First-principles data

Calculations on Li2ThBi2 (P-3m1, No. 164) with HSE12+SOC yield a calculated smallest direct gap of 0.830 eV.
With HSE06 hybrid DFT, we obtain for BeZn5S4Te2 (P3m1, No. 156) a calculated smallest direct gap of 1.310 eV.
Calculations on the (100) surface of KNa2VO4 (I-42m) (5.7 Å film) with r²SCAN+rVV10 yield a calculated smallest direct gap of 4.158 eV.
With r²SCAN+rVV10, we obtain for FeC4O4 (Ibam, No. 72) (+1% uniaxial strain along [100]) a calculated smallest direct gap of 2.389 eV.
With HSE06 hybrid DFT, we obtain for CsInTe2 (I-4m2, No. 119) a calculated smallest direct gap of 1.486 eV.
Measurements on Al0.75Ga0.25N (alloy, wurtzite, P63mc) find a band gap of 5.25 eV (film, 300 K, deep-UV photoluminescence). Calculations on GaAl3N4 (Pm, No. 6) with EV93 yield a calculated smallest direct gap of 3.879 eV.
Calculations on Cd2HgSe2Te (Cm, No. 8) with CAM-B3LYP yield a calculated smallest direct gap of 3.103 eV.
With GW (G₀W₀@r²SCAN), we obtain for In7Te10 (R32, No. 155) (at 1.5 GPa) a calculated smallest direct gap of 1.911 eV.
With evGW0@r²SCAN, we obtain for Cu2CdSiSTe2Se (Cm, No. 8) (+2.4% shear strain between [100] and [010]) a calculated smallest direct gap of 0.987 eV.
Calculations on KPH (P1, No. 1) (-3% uniaxial strain along [100]) with evGW0@r²SCAN yield a calculated smallest direct gap of 3.846 eV.
Experiment gives MgMoO4 (C2/m) a band gap of 4.97 eV (single crystal, optical absorption edge). Calculations on beta-MgMoO4 (C2/m) with r²SCANh yield a calculated smallest direct gap of 5.140 eV.
Calculations on CdAg2C2O6 (P-3, No. 147) with r2SCAN meta-GGA yield a calculated smallest direct gap of 2.799 eV.
Calculations on ZnAlBO4 (I-4) (+1.6% biaxial strain in the (001) plane) with vdW-DF-cx yield a calculated smallest direct gap of 4.247 eV.
With HSE06+D3(BJ), we obtain for CCl3F3Sn (C2/m, No. 12) a calculated smallest direct gap of 5.252 eV and a hole mass (harmonic mean over directions) of 3.265 m_e.
Experimentally, bulk Sn (α, Fd-3m) has a band gap of 0.0 eV (300 K). With PBEsol+D3(BJ), we obtain for the (311) facet of diamond cubic Sn (7.9 Å film, hydrogen-capped) a calculated smallest direct gap of 0.935 eV.
Calculations on YInO3 (Pnma, No. 62) with HSE06 hybrid DFT yield a calculated smallest direct gap of 4.302 eV.
Calculations on ilmenite-type ZnGeO3 with GW (G₀W₀@r²SCAN) yield a calculated smallest direct gap of 4.962 eV.
Calculations on Na2ScBO4 (I-4, No. 82) with DFT (PBEsol) yield a calculated smallest direct gap of 4.127 eV.
With HSE06 hybrid DFT, we obtain for KTaP2 (I-42d) a calculated smallest direct gap of 1.290 eV.
With DFT (PBEsol), we obtain for GaAl3As3Sb (Cm, No. 8) (-1% biaxial strain in the (100) plane) a calculated smallest direct gap of 0.925 eV.
With HSE06+D3(BJ), we obtain for Bi4SSe3Te2 (R3m, No. 160) a calculated smallest direct gap of 1.086 eV.
With HSE06 hybrid DFT, we obtain for HP3-SiS2 (-0.8% biaxial strain in the (110) plane) a calculated smallest direct gap of 4.303 eV.
With revM11, we obtain for Na2SrSnBr6 (R3) (on the lattice of Na2CaSnBr6) a calculated smallest direct gap of 8.648 eV.
With r2SCAN meta-GGA, we obtain for BeMgZn2S4 (P-42m, No. 111) a calculated smallest direct gap of 3.521 eV.